First-principles data

Hg4SSeTe2 in I-42m, +2.4% uniaxial strain along [110]; r²SCAN; lowest optical-branch frequency at the BZ center (negative for an imaginary mode): 12.02 cm-1
dimolybdenum nitride in P6$_3$/mmc; PBEsol; lowest optical-branch frequency at the BZ center (negative for an imaginary mode): 49.02 cm-1
reidite (zirconium(IV) silicate) in I4$_1$/a; r²SCAN; lowest optical-branch frequency at the BZ center (negative for an imaginary mode): 200.0 cm-1
FeSi-type ruthenium monosilicide in P2$_1$3, -1.5% axial strain in the [001] direction; HSE06; lowest optical-branch frequency at the BZ center (negative for an imaginary mode): 178.1 cm-1
orthorhombic tridymite (SiO2) in C2221; r²SCAN; lowest optical-branch frequency at the BZ center (negative for an imaginary mode): 51.81 cm-1
LaBaTe$_2$ in R-3m, +2% (0001) biaxial strain, out-of-plane dimension fixed; PBEsol; lowest optical-branch frequency at the BZ center (negative for an imaginary mode): 80.32 cm-1
zinc-blende boron monophosphide, +1.5% [001]/[110] shear strain; r²SCAN; lowest optical-branch frequency at the BZ center (negative for an imaginary mode): 811.2 cm-1; direction-averaged lattice contribution to the thermal conductivity at 300 K: 471.9 W/m-K; average κ$_L$ at 300 K (isotopically pure): 525.2 W/m-K; vs experimental value: unstrained BP (F-43m): thermal conductivity = 490 W/(m K) (295 K, time-domain thermoreflectance)
Zr$_2$HfLuN in P4/mmm; PBEsol; lowest optical-branch frequency at the BZ center (negative for an imaginary mode): 114.8 cm-1
Al$_2$Ag$_8$P in C2/m; PET-OMat-S (machine-learned potential); lowest optical-branch frequency at the BZ center (negative for an imaginary mode): 34.60 cm-1
manganese diselenide in P6$_3$/mmc; BEEF-vdW (remark: not the ground state); lowest optical-branch frequency at the BZ center (negative for an imaginary mode): 22.65 cm-1
molybdenum triselenide in P6$_3$22; PET-MAD-S 1.6 (machine-learned potential); lowest optical-branch frequency at the BZ center (negative for an imaginary mode): -72.18 cm-1
CoLaSi in P4/nmm, at the lattice parameters of YCoSi; PBEsol; lowest optical-branch frequency at the BZ center (negative for an imaginary mode): 99.78 cm-1